Rh₂UO₆ (space group P4₂/mnm) was studied in DFT (r2SCAN), where its theoretical direct band gap with SOC equals 0.57 eV.

Within hybrid DFT (HSE06), BaYAgTe₃ (space group P2₁/m) is found to have an ion-clamped dielectric constant of 7.13, a refractive index of 2.67, a birefringence Δn of 0.178, an electronic zero-frequency reflectivity R(0) of 0.207 and an electronic polarizability of 31.9 Å³ per formula unit.

B₆P (space group R3̄m) (single point on the r2SCAN geometry) was studied in r²SCAN's gap plus its shift to 300 K, by r²SCAN's harmonic phonons, and in part a learned potential's expansion of a structure that it relaxed and DFT didn't, where its theoretical band gap Eg equals 2.48 eV. In the lab, it shows a band gap of 3.3 eV (boron carbide type, 300 K, indirect, E perpendicular to c, optical absorption).

Na₃AsSe₄ (space group I4̄3m) was studied in hybrid DFT (HSE06), where its theoretical band gap Eg equals 1.43 eV.

L10 FePd (space group P4/mmm) (300 K) was studied in DFT (r2SCAN), where its wavenumber below which vibrational modes carry 50% of the heat current equals 92 1/cm and its wavenumber below which vibrational modes carry 90% of the heat current equals 176 1/cm.

Cs₅H₃Br₂ (space group C2/m) was studied in r²SCAN+rVV10, where its average QTAIM charge of Cs equals 0.79 e, its average QTAIM charge of H equals -0.76 e and its average QTAIM charge of Br equals -0.84 e.

MoTe2 (space group P-6m2) was studied in DFT (LDA), where its theoretical band gap Eg equals 0.90 eV. In the lab, MoTe2 (2H, P63/mmc) shows a band gap of 1.0 eV (indirect, bulk).

Within EAM (force field), L10 AuCu (space group P4/mmm) is found to have a volume per atom of 14.4 Å3/atom. As measured, it has a volume of 14.39 Å³/atom (diffraction).

Within DFT (r2SCAN), Ni₄Zn (space group I4/m) is found to have a maximum local moment m_max of 0.60 μB, a μ_0M_s of 0.46 T, an abs((N_↑ − N_↓)/(N_↑ + N_↓)) at EF of 56 % and an E(lowest non-FM order) − E(FM) of 28 meV per magnetic atom.

RbLi₂(NH₂)₃ (space group Cmcm) was studied in r²SCAN+rVV10, where its me* equals 0.49 m0.

DyCu4Au (space group F-43m) was studied in DFT (r2SCAN), where its incompressibility equals 134 GPa.

Tl₂Cu₂ZrSe₄ (space group C2/m) (under biaxial strain of -1% in the (001) plane) was studied in DFT (PBEsol), where its volume per atom equals 22.2 Å3/atom.

Fe7Co (space group Pmmm) was studied in DFT (r2SCAN), where its absorption cross section per unit volume of a small sphere in water from 400 to 700 nm equals 15 μm²/μm³ and its absorption cross section per unit volume of a small sphere in water from 700 to 1350 nm equals 6.1 μm²/μm³.

A Cu_Ag center in Ba₄AgIn (space group P4/mmm) (1-in-4 replacement) was studied in DFT (PBEsol), where its density of states within about 0.4 eV of the Fermi energy equals 1.031 states/eV per atom.

ZnAlBO4 (space group I-4) was studied in r²SCAN+D4 (remark: doubtful: it includes the strain energy of another functional's geometry), where its ΔEf equals -2.61 eV atom⁻¹.

Re₃Ru (space group Imm2) (-2.4% uniaxial strain parallel to [001]) was studied in DFT (r2SCAN), where its theoretical band gap Eg equals 0.00 eV.

the (211) Cu₃(AsF₆)F₆ surface (space group Im3̄m) (half a plane of Cu termination above F) was studied in DFT (r2SCAN), where its WF equals 8.24 eV.

Y₆Ru₄ZnCd (space group P4/mmm) (-0.75% uniaxial strain parallel to [001]) was studied in DFT (r2SCAN), where its a-axis lattice constant equals 3.439 Å, its c-axis lattice parameter equals 42.86 Å, its volumetric mass density equals 7.308 g/cm^3, its mean nearest-neighbor separation equals 2.965 Å, its shortest Ru–neighbor distance in the first coordination shell equals 2.900 Å and its maximum first-shell bond length around ruthenium equals 2.991 Å.

Within DFT (r2SCAN), Y₃Zn₂Ga (space group P4/mmm) is found to have a magnetization M of 0.00 Bohr magnetons per atom.

Electrons in KNbS₂ (space group P6₃/mmc) was studied in HSE06+SOC, where its Seebeck coefficient S at T = 300 K and doping concentration 1e+18 cm⁻³ equals -606 uV/K, its Seebeck coefficient S at T = 300 K and doping concentration 1e+19 cm⁻³ equals -409 uV/K and its Seebeck coefficient S at T = 300 K and doping concentration 1e+20 cm⁻³ equals -226 uV/K.

CdI2-type ZrTe₂ was studied in r²SCAN+D4, where its incompressibility equals 24 GPa.

Within DFT (r2SCAN), B2 YMg (space group Pm-3m) is found to have a Tc assuming an effective Coulomb repulsion μ* of 0.10 of 0.45 K and a Tc assuming an effective Coulomb repulsion μ* of 0.16 of 0.00 K.

Within HSE06+SOC, electrons in hexagonal Rb₃Bi is found to have a maximum PF/τ at 900 K of 5.5 ×10¹⁰ W/(m K² s).

Within r²SCAN+rVV10, C₂₄H₂₀Br₂N₂O₄ (space group P1̄) is found to have a K/μ of 1.83, a P-wave velocity VP of 3.32 km/s, a transverse wave speed cT of 1.86 km/s, a Debye velocity of 2.07 km/s, a characteristic Debye temperature Θ of 287 K and a theoretical minimum κL of 0.84 W m-1 K-1.

TiW₃N₄ (space group C2) was studied in DFT (r2SCAN), where its magnetization M equals 0.00 Bohr magnetons per atom.

A Sb_Ge center in spinel Mg₂GeO₄ was studied in r²SCAN with HSE06 band edges, where its unpaired-spin count for q = +1 equals 0.00, its unpaired-spin count for q = 0 equals 1 and its unpaired-spin count for q = -1 equals 0.00.

Within DFT (r2SCAN), RbHgF₅ (space group C2/m) (remark: may be too low, without LO-TO splitting) is found to have a phonon cutoff frequency of 629 1/cm.

Within DFT (r2SCAN), TiIr₄Zn₂Ge (space group P4/mmm) is found to have an average Bader volume of Ti of 8.5 Å^3, an average Bader volume of Ir of 18.1 Å^3, an average Bader volume of Zn of 9.6 Å^3 and an average Bader volume of Ge of 11.0 Å^3.

InBiTe₂ (space group R3m) was studied in DFT (r2SCAN), where its volume per atom equals 35.6 Å3/atom.

Within DFT (r2SCAN), La5Pd6 (space group Cmmm) is found to have an incompressibility of 73 GPa.

Within DFT (r2SCAN), the (B_Be–B_Be) defect complex in wurtzite BeO (space group P6₃mc) is found to have a metastable E(2+/1+) - E_VBM of 5.93 eV, a metastable E(1+/0) - E_VBM of 4.56 eV and a metastable E(2-/3-) - E_VBM of 7.22 eV.

Within r²SCAN+rVV10, the (012) Cs₂AgTaTe₄ surface (space group Fddd) (remark: perhaps lowered by a distortion) is found to have a γ_surf of 0.23 J m-2.